r²SCAN predicts that Y2Si2O7 (yttrium disilicate) (P2_1/m, monoclinic) ((010) in-plane biaxial strain of +1%) has a computed lowest direct band-gap energy E_dir of 6.008 eV.
r2SCAN+rVV10 gives ZnCN3H6I3 (P1, triclinic) a Pugh's ductility index (B/G) of 2.64, a longitudinal speed of sound of 2.38 km s⁻¹, a shear wave velocity of 1.20 km s⁻¹, an average sound velocity of 1.34 km s⁻¹, a T_Debye of 153 K and a glass limit of κ_lat of 0.39 W/m-K.
r2SCAN-L gives Li4CaPbP2H2 (Amm2, orthorhombic) (1/1 superlattice) (remark: doubtful: it includes the strain energy of another functional's geometry) a heat of formation of -0.58 eV atom⁻¹.
PBEsol+DMFT predicts that Cu2NiO2 (R-3m, rhombohedral) has a largest lasting magnetic moment of any d shell in the paramagnetic regime of 1.699 Bohr magnetons and a largest instantaneous d-electron local moment of 1.801 Bohr magnetons.
r²SCAN gives a CaHf4S8(10-11) slab (R-3m, rhombohedral) (2 S termination above 2 Hf) a work function φ of 5.18 eV.
r²SCAN predicts that KPt2S3 (R-3m, rhombohedral) (absolute temperature 600 K) has a median group velocity vg of the heat carriers in the direction of maximum thermal conductivity of 1.8 km s⁻¹ and a median relaxation time τ of the heat carriers in the direction of maximum thermal conductivity of 6.9 ps.
r²SCAN predicts that Sc2B2I (P6_3/mmc, hexagonal) has a calculated density of 5.13 g/cm³, a decomposition energy ΔEd (compound minus competing phases) of 246 meV atom⁻¹, a crystal binding energy relative to isolated atoms of 5.05 eV atom⁻¹ and a N(EF) of 0.38 per eV per atom.
HSE06 predicts that Li2CrV3O8 (C2/c, monoclinic) has a computed band gap Eg of 1.55 eV.
Experimentally, unstrained YN (Fm-3m) has a smallest direct gap of 1.45 eV (powder, optical absorption edge). HSE06 gives rock salt yttrium nitride (ε_[001] = +0.75%, uniaxial) a computed lowest direct band-gap energy E_dir of 1.534 eV, an E_strained − E_unstrained of 0.736 meV atom⁻¹ and an applied uniaxial stress (σ > 0 for tension) of 2.133 GPa.
r²SCAN gives CaMg2Pd (Cmcm) a calculated density of 3.51 g/cm³, a decomposition energy ΔEd (compound minus competing phases) of -10 meV atom⁻¹, a crystal binding energy relative to isolated atoms of 2.88 eV atom⁻¹ and a N(EF) of 0.54 per eV per atom.
PET-OMAD-S (machine-learned potential) predicts that V3MoN4 (P-6m2) has a second-order elastic constant C44 of 232.5 GPa, a frequency of the highest optical mode at Γ in the computed cell of 676.7 1/cm, an energy of mixing ΔE_mix (reference states: MoN and VN, both in space group P-6m2) of -36.38 meV atom⁻¹, a Poisson's ratio from the Hill-averaged bulk and shear moduli of 0.205, a polycrystalline longitudinal elastic wave velocity vl of 9.412 km s⁻¹ and a shear sound speed (polycrystalline) of 5.735 km s⁻¹.
r2SCAN+D3(BJ)-ATM gives MgAgCl3 (R-3, rhombohedral) (+4.5% biaxial strain in (0001), no Poisson relaxation) a min. optical phonon freq. at Γ (imag. as negative) of 21.31 1/cm, an ε∞ (isotropic average) of 3.105, a mean long-wavelength refractive index of 1.762 and an extraordinary minus ordinary refractive index of -0.105.
r²SCAN gives Sr4CuAu3 (Pmm2, orthorhombic) a reflectivity at 450 nm of 41 %, a reflectivity at 550 nm of 48 %, a reflectivity at 633 nm of 55 % and a reflectivity at 650 nm of 55 %.
r²SCAN predicts that La3Ir3Zn2 (Cmcm, orthorhombic) has a heat of formation of -0.65 eV atom⁻¹.
r²SCAN predicts that CaBiO3 (R3, rhombohedral) has a computed nonpolar reference bandgap of 1.16 eV.
r²SCAN predicts that BaScS2F (P4/mmm, tetragonal) has an electronic dielectric constant of 5.36, an ionic permittivity of 17.6, a refractive index (RI) of 2.31, a birefringence of 0.413, a below-gap reflectance of 0.157 and an optical polarizability of 15.3 Å³ per formula unit.
Boltzmann equation in r2SCAN predicts that MgCdZn2O4 (Pc) (temperature: 300) has an average lattice thermal conductivity at room temperature from the Boltzmann transport equation with r2SCAN of 10.90 W/m-K, a lattice thermal conductivity along the least conductive direction at room temperature (BTE, r2SCAN) of 9.23 W/m-K, a max/min LTC anisotropy at room temperature (DFT-r2SCAN + BTE) of 1.38, a r2SCAN Boltzmann-equation mean phonon linewidth relative to frequency at room temperature of 1.15 % and a Wigner coherence term as a fraction of the total lattice thermal conductivity at room temperature (r2SCAN, Boltzmann transport) of 1.80 %.
PBEsol gives Ti4Ag3AuZn8 (I4/mmm) a volume of 15.3 A^3/atom.
r2SCAN+D3(BJ)-ATM gives Sc2GaAl3P6 (P31m, trigonal) an ε(0) of 11.3.
r²SCAN predicts that Nb6RhSn (Pm-3) has a total DOS at the Fermi energy calculated with SOC of 1.37 per eV per atom.
r2SCAN-L predicts that Ir2S3 (iridium(III) sulfide) (Pbcn, orthorhombic) has a volume of 16.1 A^3/atom.
r²SCAN predicts that DyCo4B (P6/mmm, hexagonal) has an imaginary part of the interband dielectric function at 3 eV of 14 and an imaginary part of the interband dielectric function at 5 eV of 6.7.
r2SCAN+rVV10 gives amorphous Si79P21 oxide (remark: a learned potential made the glass) a mass density (ρ) of 2.370 g/cm³, a Young's modulus of 67.813 GPa, a mean coordination of the cations of 4.016, an avg. bond length of 1.606 Å and a formation energy per atom (E_form) of -2.806 eV atom⁻¹.
r2SCAN+U predicts that Bi2CuIrO8 (Cmmm) has a heat of formation of -0.94 eV atom⁻¹.